Computed values

Within DFT (r2SCAN), Ti$_{2}$Pd$_{9}$In in P4/mmm is found to have an absorption cross section per unit volume of a small sphere in water from 400 to 700 nm of 9.1 μm²/μm³ and an absorption cross section per unit volume of a small sphere in water from 700 to 1350 nm of 2.2 μm²/μm³.
Within hybrid DFT (HSE06), HfPd$_{4}$Al$_{3}$ in R$\bar{3}$m (remark: doubtful: it includes the strain energy of another functional's geometry) is found to have a formation energy per atom of -0.97 eV atom⁻¹.
AlGa3S4Br4 in Cm (on the lattice of AlGa3S4I4) was studied in GW (G0W0@r2SCAN), where its computed electronic band gap equals 4.74 eV.
Within WC, the (110) surface of MoRh4 in I4/m (12.8 Å film) (remark: doubtful: it includes the strain energy of another functional's geometry) is found to have an E$_{surf}$ of 2.88 J/m^2.
Sc$_{2}$NS in R$\bar{3}$m was studied in DFT (r2SCAN), where its computed electronic band gap equals 0.00 eV.
Within DFT (r2SCAN), Cu$_{3}$TiS$_{4}$ in I$\bar{4}$2m is found to have a shear modulus G of 14.8 GPa, a Young's modulus of 41.9 GPa, a Poisson's ratio of 0.42, a density of 4.14 g/cc, a B of 85.0 GPa and a Ranganathan–Ostoja-Starzewski anisotropy index of 0.48.
a film of cubic LaSb(100) on cubic CsH(100) was studied in r2SCAN+rVV10, where its shortest interatomic distance across the interface equals 2.80 Å and its interfacial dipole energy equals 2.90 eV.
Within hybrid DFT (HSE06), substitutional vanadium on the zirconium site in non-crystalline Zr$_{0.1818}$Al$_{0.1818}$O$_{0.6364}$ (mean over sites) (remark: this method failed its lab check; a learned potential made the glass) is found to have a (0/1+) defect level above the top of the valence band of 1.87 eV, a (0/1+) defect level below the bottom of the conduction band of 3.41 eV, a (1-/0) defect level above the top of the valence band of 2.84 eV, a (1-/0) defect level below the bottom of the conduction band of 2.43 eV, a (2-/1-) defect level above the top of the valence band of 4.45 eV and a (2-/1-) defect level below the bottom of the conduction band of 0.82 eV.
Th3P4-type Th$_{3}$Sb$_{4}$ was studied in r2SCAN+rVV10, where its one-dimensional r.m.s. amplitude of vibration of thorium atoms at 0 K equals 0.031 Å and its one-dimensional r.m.s. amplitude of vibration of antimony atoms at 0 K equals 0.036 Å.
Na2U2VS6 in C2/m was studied in DFT (r2SCAN), where its computed energy gap for the semiconducting spin direction equals 3.16 eV.
Li4La3Ge4 in Immm was studied in DFT (r2SCAN), where its real permittivity ε′ at 633 nm equals 8.7 and its ε$_{2}$ at 633 nm equals 15.
Within HISS+SOC, TaRuIrCo in Pmmm is found to have a near-Fermi-level density of states (DOS, window half-width ≈ 0.2 eV) of 0.370 states/eV per atom and a mean carrier speed at the Fermi energy of 6.689 10⁵ m/s.
H$_{\mathrm{i}}$–Sn$_{\mathrm{Ge}}$ in diamond-cubic germanium in Fd$\bar{3}$m was studied in hybrid DFT (HSE06), where its total magnetic moment in charge state +1 equals 0 μ_B and its total magnetic moment in charge state -1 equals 0 μ_B.
Within r2SCAN+rVV10, C$_{22}$H$_{23}$ClN$_{2}$O$_{3}$ in P1 is found to have an EFG tensor eigenvalue V$_{zz}$ for Cl of 39.7 ×10²¹ V/m², an EFG asymmetry parameter η at the Cl site of 0.06, a magnitude of the Cl quadrupole coupling constant of 78.5 MHz and a highest Cl NQR frequency of 39.3 MHz.
Within r2SCAN+rVV10, BaZnCl$_{4}$ in Pbcn is found to have a shortest Zn–Cl bond length of 2.26 Å and a shortest Ba–Cl bond length of 3.14 Å.
SrFe$_{2}$Rh$_{3}$ in P6/mmm was studied in DFT (r2SCAN), where its product of resistivity and electron mean free path along the least favourable axis equals 23.0 ×10⁻¹⁶ Ω m² and its spin polarization of the current equals 12 %.
Within r2SCAN+rVV10, the Ca$_{5}$GeSe$_{6}$(111) surface in C2/m (Ca$_{2}$Se$_{2}$ termination above CaGeSe$_{2}$) is found to have an E$_{surf}$ of 0.73 J/m^2.
Ca4Co4BCSi2 in C2/m was studied in hybrid DFT (HSE06), where its formation energy per atom equals -0.07 eV atom⁻¹.
Within Boltzmann equation in PET-MAD, on a structure that the potential relaxed and DFT didn't, MgZnSnAs$_{2}$Se in Imm2 (temperature: 300) is found to have a mean phonon thermal conductivity κ$_{ph}$ at 300 K from the Peierls-Boltzmann equation with a learned interatomic potential of 14.89 W m-1 K-1, a κ$_{ph}$ at 300 K along the most thermally conductive direction, from the BTE using a machine learning potential (MLP) of 19.01 W m-1 K-1, a lattice thermal conductivity along the least conductive direction at 300 K (BTE, machine-learned potential) of 9.97 W m-1 K-1, a ratio of maximum to minimum directional lattice thermal conductivity at 300 K from the Boltzmann transport equation with a machine learning interatomic potential of 1.91, an average isotopically pure lattice thermal conductivity at 300 K (BTE, machine-learning potential) of 15.43 W m-1 K-1 and an average phonon broadening relative to mode frequency at 300 K from the BTE with a machine-learning force field of 0.83 %.
Within DFT (r2SCAN), Bi$_{2}$O(SeO$_{4}$)$_{2}$ in C2/m is found to have a bulk elastic modulus of 33 GPa.
Within DFT (r2SCAN), TaTiCo$_{3}$Cu in R3m (+1.6% uniaxial strain along [0001]) is found to have a volume of 12.5 Å³/atom.
L12 TiCo$_{3}$ in Pm$\bar{3}$m (-2.4% biaxial strain in the (111) plane) was studied in PBEsol+DMFT, where its maximum dynamically screened moment of a d shell in the paramagnetic state equals 0.323 μ_B, its maximum instantaneous local moment of a d shell equals 1.617 μ_B and its mass enhancement m*/m equals 1.620.
SrO in Pm-3m was studied in r2SCAN+SOC, where its volume equals 14.9 Å³/atom. When SrO (Fm-3m) is measured, the volume is 17.01 Å³/atom (diffraction).
Within mBJ, Au$_{\mathrm{Mg}}$ in Mg$_{2}$C$_{3}$ (magnesium sesquicarbide) in Pnnm (1 in 12) is found to have a total spin magnetic moment of the cell of 1 μ_B and a highest spin magnetic moment among all atomic sites of 0.142 μ_B.
the Hg$_{2}$As$_{3}$Br(100) surface in C2/c (8.0 Å film) was studied in hybrid DFT (HSE06) (remark: doubtful: it includes the strain energy of another functional's geometry), where its E$_{surf}$ equals 0.23 J/m^2.
Within DFT (r2SCAN), Cs2SiH4F2 in C2/m is found to have an EFG tensor eigenvalue V$_{zz}$ for H of 0.96 ×10²¹ V/m², an EFG asymmetry parameter η at the H site of 0.10, a magnitude of the H quadrupole coupling constant of 0.067 MHz, a highest H NQR frequency of 0.052 MHz, an EFG tensor eigenvalue V$_{zz}$ for F of 10.0 ×10²¹ V/m² and an EFG asymmetry parameter η at the F site of 0.07.
Nb$_{4}$Ag$_{3}$ in P6/mmm was studied in PET-MAD-S 1.6 (machine-learned potential), where its elastic stiffness constant C$_{44}$ equals 14.55 GPa, its Poisson's ratio (Voigt–Reuss–Hill average) equals 0.393, its longitudinal acoustic velocity (polycrystalline average) equals 4.120 km s⁻¹, its polycrystalline transverse sound velocity equals 1.730 km s⁻¹ and its Debye characteristic temperature from elastic data equals 223.9 K.
La$_{2}$Ga$_{3}$Al in Fmmm was studied in DFT (r2SCAN), where its La-5d N(E$_{F}$) per eV per La atom equals 0.91, its La-4f N(E$_{F}$) per eV per La atom equals 0.060, its Ga-4s N(E$_{F}$) per eV per Ga atom equals 0.009, its Ga-4p N(E$_{F}$) per eV per Ga atom equals 0.21 and its Al-3p N(E$_{F}$) per eV per Al atom equals 0.24.
Li$_{\mathrm{Zn}}$ in CdZn$_{4}$Se$_{5}$ in R3m (site 3a at 0 0 0.4, in the growth that favours it most) was studied in r2SCAN with HSE06 band edges, where its ΔE$_{f}$(q = +1) with the Fermi energy at the VBM equals 1.42 eV, its ΔE$_{f}$(q = 0) with the Fermi energy at the VBM equals 0.71 eV and its ΔE$_{f}$(q = -1) with the Fermi energy at the VBM equals 0.83 eV.
Zr$_{3}$PdO in Cmcm was studied in DFT (r2SCAN), where its plasma frequency equals 2.99 eV, its root mean square (RMS) electron velocity on the Fermi surface equals 3.40 ×10⁵ m/s, its ρ$_{0}$ × λ equals 19.9 ×10⁻¹⁶ Ω m², its ħω_p,min equals 2.44 eV, its ω$_{p}$,max equals 3.50 eV and its best-axis ρλ equals 15.7 ×10⁻¹⁶ Ω m².
N$_{\mathrm{O}}$ in orthorhombic barium titanate (site 4e at 0.5 0.24 0.27) was studied in r2SCAN with HSE06 band edges (remark: By its imaginary polar vibration the perfect crystal would distort at 0 K, and these numbers are for the undistorted form), where its (2+/3+) defect level above the top of the valence band equals 1.38 eV and its (2+/3+) defect level below the bottom of the conduction band equals 2.36 eV.
the Ti$_{5}$Te$_{4}$(310) surface in I4/m (Te termination above Ti, Te and Ti) was studied in DFT (r2SCAN), where its E$_{surf}$ equals 0.41 J/m^2.